[r²SCAN] Al0.367Ga0.633N [P63mc], random alloy: atomic volume = 11.0 A^3/atom
[r2SCAN+rVV10] Tm3Sb [P4_2/n, #86]: atomic volume = 27.7 A^3/atom [expt.: volume = 27.97 Å³/atom (273 K, diffraction)]
[r²SCAN] MgCu3Au4 [Pmma]: atomic volume = 15.2 A^3/atom
[r²SCAN] AuIn6Ge2 [P-62m, #189]: atomic volume = 23.6 A^3/atom
[r²SCAN] AuAlTe2 [I-42d, #122]: atomic volume = 30.0 A^3/atom
[r²SCAN] AgSe [F-43m, #216]: atomic volume = 25.8 A^3/atom
[rev-vdW-DF2] SnGeO2 [Pc, #7]: atomic volume = 17.8 A^3/atom
[r2SCAN+U] BaNiRu2O8 [C2/m, #12]: atomic volume = 15.4 A^3/atom
[PET-OMat-S (machine-learned potential)] Ta3W2Mo [P4/mmm, #123]: atomic volume = 17.0 A^3/atom
[GGA-PBEsol] Ta4CO [C2/m]: atomic volume = 13.5 A^3/atom
[r²SCAN] Rb2CuZnF6 [I4/mmm, #139]: atomic volume = 14.2 A^3/atom
[r2SCAN+rVV10] C8H12ClNO6 [P-1, #2]: atomic volume = 8.7 A^3/atom
[GGA-PBEsol] Y2CuGe6 [Amm2]: atomic volume = 18.9 A^3/atom
[MACE-MPA-0 (machine-learned potential)] YMgZnAl [F-43m, #216], external pressure of 1.5 GPa: atomic volume = 19.8 A^3/atom
[r²SCAN] LuIr2 [Fd-3m]: atomic volume = 17.4 A^3/atom [expt.: volume = 17.18 Å³/atom (diffraction)]
[revPBE+D3] cesium tin triiodide [Pnma, #62] (remark: it relaxed far from the starting structure): atomic volume = 46.5 A^3/atom [expt.: volume = 43.59 Å³/atom (300 K, diffraction)]
[GGA-PBEsol] RuIrCuAl3 [P2/m, #10]: atomic volume = 16.1 A^3/atom
[r2SCAN+U] Cu3Co4ZrO12 [Im-3, #204]: atomic volume = 8.8 A^3/atom
[PET-OMat-S (machine-learned potential)] Fe6Ga [C2/m, #12]: atomic volume = 11.7 A^3/atom
[r²SCAN] Y6Pd2Si [P-62m, #189]: atomic volume = 25.6 A^3/atom
[LDA] IrTeI [P3m1, #156]: atomic volume = 26.2 A^3/atom
[r²SCAN] BaYPd2Al4 [Amm2, #38]: atomic volume = 21.8 A^3/atom
[r2SCAN+rVV10] Y4GaPTe2 [P2/m, #10]: atomic volume = 26.6 A^3/atom
[r2SCAN+rVV10] KTl2BiI6 [R3, #146]: atomic volume = 45.7 A^3/atom
[r2SCANh] tungsten violet oxide [P2/m, #10]: atomic volume = 13.1 A^3/atom [expt.: volume = 13.16 Å³/atom (diffraction)]
[r²SCAN] Be2GeS4 [P-42m, #111]: atomic volume = 17.3 A^3/atom
[r²SCAN] HfNiSi [Pnma, #62]: atomic volume = 14.4 A^3/atom
[HSE06] Ta5Rh [P4/mmm, #123], biaxially strained by -1% in the (001) plane: atomic volume = 17.1 A^3/atom
[GGA-PBEsol] SmMnSi [P4/nmm]: atomic volume = 18.4 A^3/atom
[optPBE-vdW] Cu2PbTe3 [Imm2, #44]: atomic volume = 31.2 A^3/atom
[HSE06] Ba2Cu2S3 [C2/m]: atomic volume = 26.2 A^3/atom
[r²SCAN] Hf2NbAu [P4/mmm, #123]: atomic volume = 19.5 A^3/atom